Simulation summary

At the r²SCAN+U level, Bi2Mn13Ga4Si2O28 [C2/m] shows an average volume per atom of 12.1 Å^3/atom.
According to r2SCAN, Ni2Pt [Cmcm] has a bulk modulus of 229 GPa.
At the r²SCANh level, calcium chromium vanadium oxide (Ca2CrVO6) [P2_1/c] shows a theoretical lowest direct bandgap of 1.85 eV, a ρ of 4.40 g/cm³ and a decomposition energy ΔE_d (compound minus competing phases) of 51 meV atom⁻¹.
At the r2SCAN level, zirconium platinum germanide (Zr6PtGe2) [P-62m] shows an ε″ (interband, 0.5 eV) of 77, an ε″ (interband, 0.75 eV) of 43, an ε″ (interband, 1 eV) of 27, an ε″ (interband, 1.25 eV) of 29, an ε″ (interband, 1.5 eV) of 29 and an ε″ (interband, 2 eV) of 20.
According to r²SCAN+rVV10, silicon sodium oxide glass (Na/(Si+Na) = 0.25) (remark: a learned potential made the glass) has a mass density of 2.393 g/cm³, a tensile modulus of 59.7 GPa, an average cation coordination number of 4.29, a mean bond length ⟨d⟩ of 1.869 Å and a ΔE_form of -2.87 eV/atom.
At the HSE06 + spin-orbit coupling level, p-type conduction in C10H8AgClN2 [C2/c] shows a Seebeck coefficient S at T = 900 K and doping concentration 1e+18 cm⁻³ of 763 μV/K, a Seebeck coefficient S at T = 900 K and doping concentration 1e+19 cm⁻³ of 564 μV/K, a Seebeck coefficient S at T = 900 K and doping concentration 1e+20 cm⁻³ of 365 μV/K and a Seebeck coefficient S at T = 900 K and doping concentration 1e+21 cm⁻³ of 158 μV/K.
According to r²SCAN+rVV10 with HSE06 band edges, P-4m2 AlInP2(100) [zincblende (110)] on I-42d CuInS2(101), fit 3 has a valence band step from CuInS2 to AlInP2 of -0.0283 eV and a conduction band step from CuInS2 to AlInP2 of 0.970 eV.
Measurements on unstrained TaCo2Al (Fm-3m) find an ordered moment of 0.75 μB (for Co). At the TPSS level, TaCo2Al [Fm-3m] (-0.75% uniaxial strain along [110]) shows an electronic density of states near the Fermi level (within about 0.2 eV) of 0.238 states/eV per atom, an average Fermi velocity of 4.257 10⁵ m/s, a spin polarisation of the electronic states near the Fermi level of 98.73 % and a largest local spin magnetic moment μ_spin of 1.029 μB.
According to r2SCAN, Sr2ScGaS5 [Cmc21] (at 300 K) has an a-axis lattice thermal conductivity of 4.5 W/(m·K), a κ_L along b of 1.4 W/(m·K) and a κ_L,c of 1.8 W/(m·K).
According to r²SCAN+rVV10, sodium silver plutonium telluride (Na2Ag2PuTe4) [C2/m] has a principal component of the electric field gradient at the sodium site of 0.39 ×10²¹ V/m², an asymmetry parameter η of the Na EFG tensor of 0.31, a magnitude of the Na quadrupole coupling constant of 0.977 MHz, a highest pure quadrupole resonance frequency of sodium of 0.496 MHz, a principal component of the electric field gradient at the silver site of 1.13 ×10²¹ V/m² and an asymmetry parameter η of the Ag EFG tensor of 0.31.
According to r²SCAN+rVV10 with HSE06 band edges, a P6_3/mmc Hf(0001)/P6_3/mmc MoSe2(0001) stack (remark: this method failed a lab check: a barrier's change between two metals on one substrate) has an electron injection barrier of 0.560 eV and a hole injection barrier of 0.841 eV.
According to HSE06 + spin-orbit coupling, holes in Zn(N3)2 [P21/c] has a Seebeck coefficient S at T = 300 K and doping concentration 1e+18 cm⁻³ of 691 μV/K, a Seebeck coefficient S at T = 300 K and doping concentration 1e+19 cm⁻³ of 493 μV/K, a Seebeck coefficient S at T = 300 K and doping concentration 1e+20 cm⁻³ of 294 μV/K and a Seebeck coefficient S at T = 300 K and doping concentration 1e+21 cm⁻³ of 98 μV/K.
According to r2SCAN, ordered Sr0.5Ca1.5GeO4 [Amm2] has an average electron effective mass of 0.43 mₑ.
At the r2SCAN level, intermetallic MgAg2ZnIn [P3m1] shows a color coordinate L* of 83, an a* (CIELAB colour) of -1, a b* coordinate in CIELAB colour space of -6 and a C* of 6.
At the rVV10 level, cobalt platinum selenide (CoPtSe4) [P2/m] shows a lowest Γ-point phonon frequency excluding acoustic modes (imaginary reported as negative) of 105.5 cm⁻¹.
At the r²SCAN+rVV10 level, platinum zirconium iridium sulfide (PtZrIrS5) [P2_1/m] shows a total magnetic moment per atom of 0.00 μB/atom.
According to HSE06, PbSe2 [Fd-3m] has a theoretical E_gap of 0.12 eV.
At the r2SCAN level, YSeS [P21/c] shows a single-crystal elastic constant C46 of 1.0 GPa.
According to r2SCAN, platinum indium arsenide (Pt5InAs) [P4/mmm] has an average volume of platinum atoms by Bader partitioning of 17.9 Å³, an average volume of indium atoms by Bader partitioning of 12.8 Å³ and an average volume of arsenic atoms by Bader partitioning of 12.5 Å³.
According to r²SCAN shifted to the HSE06 gap + spin-orbit coupling, intermetallic Zr3Ni3Bi4 [I-43d] has an α at 589 nm (direct transitions only) of 79 per μm and a maximum theoretical PV efficiency for a 0.5-micrometer-thick absorber (direct absorption only) of 12.3 %.
According to r²SCAN + spin-orbit coupling, n-type carriers in CuBSeS [Cc] has a Seebeck coefficient S at T = 900 K and doping concentration 1e+18 cm⁻³ of -575 μV/K, a Seebeck coefficient S at T = 900 K and doping concentration 1e+19 cm⁻³ of -380 μV/K, a Seebeck coefficient S at T = 900 K and doping concentration 1e+20 cm⁻³ of -211 μV/K and a Seebeck coefficient S at T = 900 K and doping concentration 1e+21 cm⁻³ of -104 μV/K.
According to r2SCAN, recoil-free γ-ray resonance absorption by iridium-193 in intermetallic SrLaIr2Ga2 [P-3m1] has a δ(Ir) relative to metallic Ir of 1.28 mm/s.
According to r²SCAN + spin-orbit coupling, cesium molybdenum oxide (Cs2Mo5O16) [C2/c] has a valence-band spin-splitting energy of 0.00 meV, a k-linear spin-splitting coefficient of the valence band of 0.00 eV Å, an energy separation of the spin-split conduction bands of 0.00 meV and a conduction-band spin-splitting coefficient α of 0.00 eV Å.
At the r2SCAN level, BaSr3Bi4O12 [P1] shows a single-crystal elastic constant C24 of 0.9 GPa, a single-crystal elastic constant C25 of 6.5 GPa, a single-crystal elastic constant C26 of 2.0 GPa, a single-crystal elastic constant C34 of 1.2 GPa, a single-crystal elastic constant C35 of -8.0 GPa and a single-crystal elastic constant C36 of 0.4 GPa.
According to r2SCAN, glassy Co-Nb-Fe-Si (16 at.% Nb, 6 at.% Fe and 5 at.% Si, balance Co) (remark: a learned potential made the glass; some cells are partly ordered; this method failed its lab check) has a phononic thermal conductivity k_ph at 300 K of 0.89 W/(m·K).
At the HSE06 + spin-orbit coupling level, electrons in Sc2In4O9 [P-3c1] shows a highest power factor normalised by the relaxation time at 300 K of 2.3 ×10¹⁰ W/(m K² s), a highest power factor normalised by the relaxation time at 600 K of 6.8 ×10¹⁰ W/(m K² s) and a highest power factor normalised by the relaxation time at 900 K of 12 ×10¹⁰ W/(m K² s).
According to r2SCAN, intermetallic Mg2Pd5Al [Pbam] has a density of electronic states at ε_F of 0.20 per eV per atom.
At the r2SCAN level, intermetallic Mn4Pt15Al [P4/mmm] shows a μ_0M_s of 0.71 T and a Fermi-level spin polarization of 20 %.
According to r2SCAN, intermetallic Ta2NbZn [P2_1/m] has a single-crystal elastic constant C46 of -5.2 GPa.
According to r²SCAN + spin-orbit coupling, RbAuSe2S [C2/c] has a r2SCAN gap with SOC of 1.56 eV.
According to vdW-DF3-opt1, intermetallic TaCu2In [Fm-3m] (+3% (110) biaxial strain, out-of-plane dimension fixed) has an electronic density of states near the Fermi level (within about 0.2 eV) of 0.536 states/eV per atom and an average Fermi velocity of 3.284 10⁵ m/s.
At the r2SCAN level, sodium chromium titanium sulfide (Na2Cr2TiS6) [C2/m] shows a bulk modulus of 51 GPa.